First-principles data

1. Cd10SSe5Te4 (space group P1): r²SCAN a-axis lattice constant 4.445 Å, lattice parameter b 7.683 Å, cell parameter along the c axis 18.30 Å
2. Tl3H2F (space group Immm), under 1.5 GPa: r²SCAN a-axis lattice constant 3.754 Å, volumetric mass density 9.127 g/cm3, average nearest-neighbor distance ⟨dNN⟩ 2.629 Å, average of the 6 shortest interatomic distances from the Tl site 2.681 Å
3. CaLa2CoBi (space group P4/mmm): r²SCAN a-axis lattice constant 5.098 Å, cell parameter along the c axis 5.609 Å
4. PbVO3Cl (space group Pnma): SCAN a-axis lattice constant 10.138 Å, lattice parameter b 5.261 Å, cell parameter along the c axis 7.156 Å; vs observed: a = 10.03, b = 5.273, c = 7.173 Å (295 K, powder X-ray diffraction, on the paper's own axes)
5. CsTmCdTe3 (space group Cmcm): MS2 a-axis lattice constant 4.455 Å, lattice parameter b 17.143 Å, cell parameter along the c axis 11.639 Å; vs observed: a = 4.457, b = 16.824, c = 11.696 Å (293 K, diffraction, on the paper's own axes)
6. chalcopyrite AgAlS2, under 1.5 GPa: r²SCAN a-axis lattice constant 5.697 Å, cell parameter along the c axis 10.25 Å, volumetric mass density 3.971 g/cm3, average nearest-neighbor distance ⟨dNN⟩ 2.322 Å, shortest Al nearest-neighbour distance 2.247 Å, distance from Al to its farthest first-shell neighbor 2.247 Å; vs observed: AgAlS2 (chalcopyrite, I-42d) at ambient pressure: a = 5.707, c = 10.28 Å (298 K), density 3.93 g/cm³ (298 K)
7. Y2Sc2InN5 (space group C2): HSE06 a-axis lattice constant 5.705 Å, lattice parameter b 16.66 Å, cell parameter along the c axis 5.738 Å, volumetric mass density 5.846 g/cm3, average nearest-neighbor distance ⟨dNN⟩ 2.290 Å, β angle of the conventional unit cell 109.5 °
8. zinc-blende GaAs (space group F-43m), +1.2% uniaxial strain along [111]: r²SCAN a-axis lattice constant 5.682 Å, volumetric mass density 5.237 g/cm3, average nearest-neighbor distance ⟨dNN⟩ 2.457 Å, shortest As nearest-neighbour distance 2.457 Å, distance from As to its farthest first-shell neighbor 2.472 Å, average transverse strain -0.201 %; vs observed: unstrained GaAs (F-43m): a = 5.65 Å (300 K); unstrained GaAs (zincblende, F-43m): density 5.317 g/cm³ (300 K)